Simulation summary

* AlNb2GaSb2 [P-4m2, No. 115]: GGA-PBEsol V/N 19 Å^3/atom
* C15 HfCo2 [Fd-3m]: r²SCAN V/N 14 Å^3/atom; vs observed: volume = 13.68 Å³/atom (diffraction)
* Cs2CeHo2S6 [C2/m, No. 12]: r2SCAN+rVV10 V/N 31 Å^3/atom
* AgScInAl [Pmmm]: r²SCAN V/N 19 Å^3/atom
* Rb2H4SeSI2 [Pmm2, No. 25]: r²SCAN V/N 34 Å^3/atom
* SrAg2S2 [P-3m1, No. 164]: GGA-PBEsol V/N 21 Å^3/atom
* ZrAu [Cmcm, No. 63]: optB86b-vdW V/N 20 Å^3/atom
* CrNiRuRh [Pmmm]: r²SCAN V/N 13 Å^3/atom